Calculated properties

| Formula | Space group | Case | lab value | Method | Remark | Result |
|---|---|---|---|---|---|---|
| a-Zr-W (33 at.% W, balance Zr) | - | - | - | r2SCAN meta-GGA | a learned potential made the glass; some cells are partly ordered; not converged | absolute Seebeck coefficient at 300 K 1.4 uV/K |
| Pd4NiAgIn6 | I4/mmm, #139 | - | - | r2SCAN meta-GGA | - | V/N 17.4 Å³/atom |
| Rh7Sn3 | C2/m, #12 | - | - | r2SCAN meta-GGA | - | cell parameter a 14.27 Å; b 4.048 Å; unit-cell parameter c 5.577 Å; crystallographic density Dx 11.52 g/cm^3; average nearest-neighbor distance ⟨dNN⟩ 2.701 Å; lattice angle β of the conventional cell 105.6 degrees |
| Na3LaY2Te6 | C2/m, #12 | - | - | r²SCAN+rVV10 | - | modulus of rigidity (G) 20.4 GPa; E 50.7 GPa; transverse contraction ratio 0.24; crystallographic density Dx 4.96 g/cm^3; bulk modulus of elasticity 32.2 GPa; elastic anisotropy index Aᵁ 0.51 |
| CuNiO2 | P63/mmc, #194 | - | - | r²SCAN+U | - | N_3d(EF) of Cu in states/(eV·Cu atom) 0.27; N_3d(EF) of Ni in states/(eV·Ni atom) 0.35; N_2p(EF) of O in states/(eV·O atom) 0.41 |
| Zn2SeS | R3m | F on Se's site | - | r²SCAN with HSE06 band edges | - | transition level ε(1-/1+) measured from the VBM 2.06 eV; transition level ε(1-/1+) measured down from the CBM 0.55 eV |
| LiVSe2 | R3m, #160 | +0.75% biaxial strain in the (0001) plane | - | HSE06 hybrid DFT | - | computed minimum vertical band gap 0.804 eV; harmonic average of the effective mass of holes over crystal directions 1.180 m_0; ΔE vs. the undeformed cell 1.076 meV per atom; ⟨σ∥⟩ (tension positive) 1.378 GPa |
| ZrRh4Zn2Si | P4/mmm, #123 | - | - | r2SCAN meta-GGA | - | Vzz(Zr) 1.96 ×10²¹ V/m²; η of the EFG at Zr 0.00; magnitude of CQ(Zr) 8.36 MHz; maximum zirconium nuclear quadrupole resonance (NQR) frequency 2.51 MHz; Vzz(Rh) -2.48 ×10²¹ V/m²; η of the EFG at Rh 0.34 |
| Ho2Rh3Sn5 | Cmc21 | - | - | linear response in r²SCAN | - | EPC constant λ 0.38 |
| Ba2Pt4ZnSn3 | P-4m2, #115 | - | - | r2SCAN meta-GGA | - | D(EF) 0.52 per eV per atom |
| LiPbBiCl6 | P-31c, #163 | - | - | r²SCAN shifted to the HSE06 gap with spin–orbit coupling | - | computed offset of the absorption onset above the band gap 0.09 eV; E_onset (direct absorption, α = 10/μm) 3.49 eV; linear absorption coefficient (direct transitions, 589 nm) 0.00 per μm; limiting efficiency of a 0.5-micrometre-thick solar cell based on the direct absorption spectrum 6.8 % |
| K2PbMnV2O8 | P-3m1 | - | - | PET-OMat-S (machine-learned potential) | - | Hill-averaged shear modulus GH 26.70 GPa; Young's modulus (Voigt–Reuss–Hill average) 70.33 GPa; elastic constant C11 103.1 GPa; elastic constant C12 50.83 GPa; elastic constant C13 32.43 GPa; elastic constant C33 140.1 GPa |
| ordered Rb0.5K0.5O3 | C2/m, #12 | - | - | r2SCAN meta-GGA | - | electronic density of states near the Fermi level (within about 0.2 eV) 1.561 states/eV per atom |
| K2LiInP2 | Ibam, #72 | - | - | HSE06 hybrid DFT | - | computed band gap 2.07 eV |
| Ba2HgO2Br2 | C2/m, #12 | (010) face, 4.2 Å film | - | r²SCAN+D4 | - | valence band maximum below the vacuum level 6.20 eV |
| BaRe2O8·H2O | P-1, #2 | - | - | r²SCAN shifted to the HSE06 gap | - | refractive index n (λ → ∞) 1.86; electronic part of the relative permittivity (εel) 3.44; index of refraction at 589 nm 1.89; Δn (long-wavelength limit) 0.009; birefringence at a wavelength of 589 nm 0.010; Vd 32 |
| Zr4NbC4 | I4/m, #87 | (001) face, 7.0 Å film | - | r2SCAN meta-GGA | - | electronic density of states near the Fermi level (within about 0.2 eV) 0.377 states/eV per atom |
| NiFe5 | P2/m, #10 | - | - | r2SCAN meta-GGA | - | heat of formation 0.04 eV/atom |
| ordered PbTe0.75S0.25 | P4/mmm, #123 | - | - | r²SCAN+rVV10 | - | hull distance 47 meV per atom; atomisation energy per atom 3.36 eV/atom; crystallographic density Dx 7.98 g/cm^3; formation energy E_f calculated with spin–orbit coupling (SOC) -0.396 eV/atom |
| FeCo2ZnC | C2/m | - | - | r2SCAN meta-GGA | - | nearest-neighbour bond length d(Co–C) 1.89 Å; nearest-neighbour bond length d(Fe–C) 1.90 Å; nearest-neighbour bond length d(Co–Zn) 2.62 Å |
| Hg3O2(SO4) | P3121, #152 | - | - | r²SCAN+rVV10 | - | Vzz(S) -0.67 ×10²¹ V/m²; η of the EFG at S 0.83; magnitude of CQ(S) 1.13 MHz; maximum sulfur nuclear quadrupole resonance (NQR) frequency 0.624 MHz |
| scandium trialuminide (111)/aluminum (111) junction | - | - | - | r²SCAN+rVV10 | - | separation work 2.03 J m⁻²; smallest cross-interface atomic separation 2.63 Å; V_CPD 0.232 eV |
| Au5NiP | P4/mmm, #123 | - | - | LDA (VWN) | - | electronic density of states near the Fermi level (within about 0.2 eV) 0.598 states/eV per atom |
| AuI | Cmme, #67 | - | - | r²SCAN+rVV10 | - | CBM effective mass 0.45 m_0 |
| CaMgZnAl | F-43m, #216 | at 1.5 GPa | - | PET-MAD-S 1.6 (machine-learned potential) | - | frequency of the lowest Γ-point optical mode (negative values denote imaginary frequencies) 107.2 cm^-1 |
| Ag3In(AsO4)2 | C2/m, #12 | holes in the valence band | - | r²SCAN with spin–orbit coupling | The undoped crystal's own electrons and holes change the coefficient by 10 μV/K or more up to 10¹⁸ per cm³ at 600 K and up to 10¹⁹ at 900 K, and the second set's often at heavier doping and lower temperature too. Those values, of which some even have their sign reversed, hang on the gap, and on giving electrons and holes the same relaxation time. r2SCAN usually makes a gap too narrow. HSE06 gives these bands a gap of 2.00 eV | thermopower S with 1e+18 carriers/cm³ at 300 K 720 uV/K; thermopower S with 1e+19 carriers/cm³ at 300 K 522 uV/K; thermopower S with 1e+20 carriers/cm³ at 300 K 326 uV/K; thermopower S with 1e+21 carriers/cm³ at 300 K 140 uV/K |
| Y3Si2 | P4/mbm | - | - | r2SCAN meta-GGA | - | V/N 23.9 Å³/atom |
| luzonite Ga0.75Al0.25As | P-43m, #215 | - | - | r2SCAN meta-GGA | - | specific heat capacity at 300 K 0.343 kJ/(kg K) |
| Ba6Te5 | C2/m, #12 | - | - | r²SCAN+rVV10 | - | nearest-neighbour bond length d(Ba–Te) 3.43 Å |
| SrInSn4 | Immm | (001) surface | - | r2SCAN meta-GGA | - | E_surf 0.48 J m⁻² |
| triclinic H3BO3 | P-1, #2 | - | volume 9.77 Å³/atom (diffraction) | r²SCAN+rVV10 | - | V/N 8.7 Å³/atom |
| Mg3Pd2Au | P4/mmm, #123 | - | - | r2SCAN meta-GGA | - | plasma frequency 7.01 eV; Fermi velocity vF (rms) 9.70 ×10⁵ m/s; interconnect figure of merit ρλ 10.3 ×10⁻¹⁶ Ω m²; minimum plasma energy ħω_p 6.57 eV; max. plasma freq. 7.84 eV; electrical resistivity times electron mean free path (ρ·λ) for transport along the best axis 9.48 ×10⁻¹⁶ Ω m² |